Simulation summary

At the r2SCAN+rVV10 level, BN (P63/mmc) shows an energy of exfoliation of 21.1 meV Å⁻², an energy of exfoliation of 57 meV per atom, a monolayer ionization energy of 6.04 eV and a χ (monolayer) of 0.84 eV.
According to r²SCAN, Sc₄Ir₅In (P4/mmm) has an indium 5p occupation number per atom of 2.2 and a centre of gravity of the occupied In 5p states with respect to the Fermi energy of -4.60 eV.
At the r2SCAN+rVV10 level, La₂PdS₅ (Pbam) shows a net spin moment of 0.00 μ_B/atom.
At the r²SCAN level, tetragonal BaWO₄ (temperature: 300 K) shows a wavenumber below which modes carry 50% of the heat in a polycrystal with 100 nm grains of 50 cm^-1 and a wavenumber below which modes carry 90% of the heat in a polycrystal with 100 nm grains of 186 cm^-1.
At the HSE06 level, Gd₂O₂(CN₂) (P6₃/mmc) shows a calculated energy band gap of 5.09 eV.
According to HSE06, Ge4Se5S (C2/m) has a near-Fermi-level density of states (DOS, window half-width ≈ 0.2 eV) of 0.229 states/eV per atom.
According to r²SCAN, Al₂CO (P4̄m2) has an energy spacing of the two uppermost valence bands of 1.14 eV.
At the r²SCAN level, CoPt₂ (I4/mmm) shows a density of states at the Fermi level of 0.63 per eV per atom.
According to r²SCAN, NaRuO2 (C2/m) has a V/N of 10.8 Å^3/atom. When NaRuO2 (R-3m) is measured, the volume is 10.84 Å³/atom (diffraction).
According to r2SCAN+rVV10, RbPbInTe3 (Cmcm) has a Vzz at the Rb nucleus of 0.81 ×10²¹ V/m², a rubidium electric field gradient (EFG) asymmetry parameter of 0.67, an unsigned quadrupole coupling constant (QCC) of Rb of 2.63 MHz, a frequency of the uppermost Rb NQR line of 1.41 MHz, a Vzz at the Pb nucleus of 11.0 ×10²¹ V/m² and a lead electric field gradient (EFG) asymmetry parameter of 0.12.
At the GW (G0W0 from r2SCAN) level, ReTe₂ (P1̄) shows a calculated energy band gap of 0.98 eV.
According to r2SCAN+rVV10, LaSb(100) [Fm3̄m] on a Co₂AlSi₂(0001) [P3̄m1] substrate has an interfacial work of separation of 1.43 J m-2, a minimum distance across the interface d_min of 2.69 angstrom and a ΔΦ (LaSb relative to Co₂AlSi₂) of -1.18 eV.
According to TASK, NaGaS₂ (P3̄m1) has a conduction-band effective mass of 0.49 mₑ.
At the r2SCAN+D4 level, LiZrGe (P4/nmm) shows a degree of current spin polarization (negative when minority-spin dominated) of 0.00 %, a root mean square Fermi velocity of 4.69 10⁵ m/s, an intraband plasma frequency for a-axis polarisation of 4.24 eV, an unscreened plasma frequency along b of 4.24 eV, a c-axis plasma frequency of 3.28 eV and a smallest principal plasma frequency of 3.28 eV.
At the HSE06 level, BaSr3Bi2O (I4mm) shows a calculated direct gap Eg^dir of 1.25 eV, a calculated electronic band gap Eg with SOC included of 0.67 eV and a calculated minimum direct band gap with spin-orbit coupling of 0.67 eV.
According to r²SCAN, fluorite-type RaF₂ has a Fröhlich α (electrons) of 3.77, an Eb (electron polaron) of 155 meV, a polaron effective mass m*p (electron) of 1.0 mₑ, a hole Fröhlich coupling constant of 11.6 and an average LO phonon energy of 39 meV.
At the r2SCAN with the coupling to phonons level, Zr4AlN2 (Cmcm) shows a γ (r2SCAN) of 8.38 mJ/(mol K²).
At the r²SCAN level, Ti₄NbSiSb₂ (I4/mcm) shows an interband imaginary permittivity ε″ at 0.5 eV of 68, an interband imaginary permittivity ε″ at 0.75 eV of 56, an interband imaginary permittivity ε″ at 1 eV of 37, an interband imaginary permittivity ε″ at 1.25 eV of 28, an interband imaginary permittivity ε″ at 1.5 eV of 23 and an interband imaginary permittivity ε″ at 2 eV of 15.
According to HSE06, monoclinic Ba₂BiTaO₆ (+1.5% [001] uniaxial strain, lateral dimensions fixed) has a calculated energy band gap of 3.49 eV. As measured, Ba2BiTaO6 (R-3) has a band gap of 3.2 eV (film, 40 nm, optical absorption).
According to r²SCAN, Sc₃Au₂Zn (P3̄m1) has a volume-normalised absorption cross-section of a small spherical particle in water over 400–700 nm of 22 μm²/μm³ and a volume-normalised absorption cross-section of a small spherical particle in water over 700–1350 nm of 10 μm²/μm³.
According to r2SCAN+SOC, Cu2Ga2S5 (P-3m1) has a near-Fermi-level density of states (DOS, window half-width ≈ 0.2 eV) of 0.467 states/eV per atom.
At the r2SCAN+rVV10 level, the (221̄) surface plane of Mg₃TeSe₂ (Cc) shows a γ_surf of 0.69 J m-2.
At the r2SCAN+rVV10 with HSE06 band edges level, an antimony substitutional on tellurium in KLaTe₂ (R3̄m) (under the most favorable growth conditions for the defect) shows a formation energy in the +3 charge state with the Fermi level at the valence band maximum of 0.57 eV, a formation energy in the 0 charge state with the Fermi level at the valence band maximum of 0.98 eV and a formation energy in the -1 charge state with the Fermi level at the valence band maximum of 2.00 eV.
At the r2SCAN with HSE06 band edges level, the TaN/ZnTe(001) metal-semiconductor junction (remark: this method failed a lab check: a barrier's change between two contacts on one III–V crystal; this method failed a lab check: a barrier's change between two nitrides or other such compounds on Si or Ge) shows an electron barrier height of 1.37 eV and a hole barrier height of 0.589 eV.
According to SOGGA, Cu₄Sb (I4/m) has a calculated energy band gap of 0.00 eV.
According to WC, Cd₂SnGeP₂Bi₂ (C2) (remark: doubtful: it includes the strain energy of another functional's geometry) has an E_f of 0.09 eV per atom.
According to r2SCAN+rVV10, orthorhombic perovskite-type LaGaO₃(100) with a Pd(111) overlayer (remark: this method failed a lab check: a work of adhesion's change between two substrates) has an interfacial work of separation of 1.42 J m-2, a work of adhesion (capped at twice the metal surface energy) of 1.42 J m-2 and a contact angle (CA) of 104 °.
According to r²SCAN, Zr₃Os₄Zn (Im3̄m) has an E_f of -0.34 eV per atom.
At the r²SCAN level, MgMn₄AlB₄ (Pmmm) shows a largest atomic magnetic moment of 2.74 μ_B, a saturation magnetic polarisation Js of 0.00 T, an absolute value of the spin polarization at EF of 0.00 % and a magnetic energy difference ΔE = E_other − EFM (lowest-energy other order) of -82 meV per magnetic atom.
At the an estimate of Ce³⁺'s light (PBEsol ΔSCF and a learned potential's force constants, scaled to measurement) level, Ba₃Si₂O₅Br₄ (P42₁2) (remark: in a strongly distorted host) shows an estimated Eem (Ce³⁺, 5d→4f) of 3.59 eV.
According to r2SCAN+U, Ba3ScMo2O9 (Cm) has an electron m* (∥ b) of 4.0 mₑ, a conduction-band effective mass at 2° from the c axis of 5.1 mₑ and an electron effective mass m* along a direction tilted 2° from the reciprocal axis a* of 22 mₑ.
At the HSE06 level, the Sc 2p3/2 core level of pyrochlore Sc₂Si₂O₇ shows a core-electron binding energy (CEBE) measured from the VB top of 398.73 eV.